DFT results

| compound | space group | system | theory | volume [Å3/atom] | expt. |
|---|---|---|---|---|---|
| SrAgSi | P6₃/mmc | - | PBEsol | 24.4 | - |
| Nb₃Al₂ | P4/mbm | - | r2SCAN+rVV10 | 17.0 | - |
| AgPN₂ | I4̄2d | - | HSE06 | 11.0 | - |
| La₂Cd₄Zn₂GaSn | C222 | - | PBEsol | 23.0 | - |
| MgTaIr₂ | Fm3̄m | - | r2SCAN | 15.5 | - |
| VNb | Cmmm | - | r2SCAN | 15.8 | - |
| ScZrTiOs3 | Amm2 | - | r2SCAN | 16.2 | - |
| Y₂O₂Se | P3̄m1 | uniaxial strain ε = -2% along [112̄0] | PBEsol | 16.7 | - |
| ZnO | R3m | - | PET-OMAD-S (machine-learned potential) | 11.8 | ZnO (P63mc): volume 11.90 Å³/atom (293 K, diffraction) |
| Rb₃LuBrCl₅ | P1 | - | r2SCAN | 35.2 | - |
| MgZr₂Ir₅B₂ | P4/mbm | - | r2SCAN | 13.9 | - |
| Ba₂NbMoO₆ | Fm3̄m | - | r2SCAN+U | 13.9 | - |
| V₂NbIr₃ | P4/mmm | - | vdW-DF-C09 | 14.2 | - |
| Cr2NiIn | C2/m | - | r2SCAN | 15.0 | - |
| Tl4MgTe3 | I4/mcm | - | r2SCAN+rVV10 | 30.4 | - |
| BiSbI₆ | C2 | - | r2SCAN+rVV10 | 42.3 | - |
| Sc₂Ge₂TeF₁₃ | P2₁/c | - | r2SCAN+rVV10 | 13.3 | - |
| Fe₁₄CoGe | Cmmm | - | r2SCAN | 11.8 | - |
| Y₂Pd₃Cu₂ | C2/m | - | r2SCAN | 17.9 | - |
| CsAg₅Te₃ | P4₂/mnm | - | BEEF-vdW | 29.8 | volume 27.51 Å³/atom (diffraction) |
| beta-quartz-type BeF₂ | - | - | r2SCAN | 12.1 | volume 12.43 Å³/atom (diffraction) |
| Dy₄MgAl₃B₁₆ | Pmm2 | - | r2SCAN | 10.3 | - |
| KCuIn₂Se₄ | I4̄2m | - | PBEsol | 29.0 | - |
| cubic K₃AlF₆ | - | under biaxial strain of +2% in the (001) plane | PBEsol | 16.2 | - |
| Zn₂SiO₄ phase IV | - | - | HSE06 | 11.7 | Zn2SiO4 (R-3): volume 12.42 Å³/atom (diffraction) |
| brownmillerite Sr₂In₂O₅ | - | uniaxial strain ε = -0.5% along [010] | SevenNet-0 (machine-learned potential) | 16.1 | unstrained Sr2In2O5 (Ima2): volume 15.46 Å³/atom (diffraction) |
| FeAl | Imma | - | r2SCAN | 12.7 | FeAl (Pm-3m): volume 12.32 Å³/atom (diffraction) |
| Fe₂Pd₃CuAl₆ | P3̄m1 | - | PBEsol | 13.0 | - |
| Pb₂HgSnSe₄ | P2/m | - | r2SCAN | 27.4 | - |
| Sr₂ZnSbP | P2₁/m | - | r2SCAN+rVV10 | 29.7 | - |
| Zr₄ON₃F₅ | P2₁/c | - | r2SCAN | 11.4 | - |
| La₆MgGa | I4/mmm | - | r2SCAN | 33.8 | - |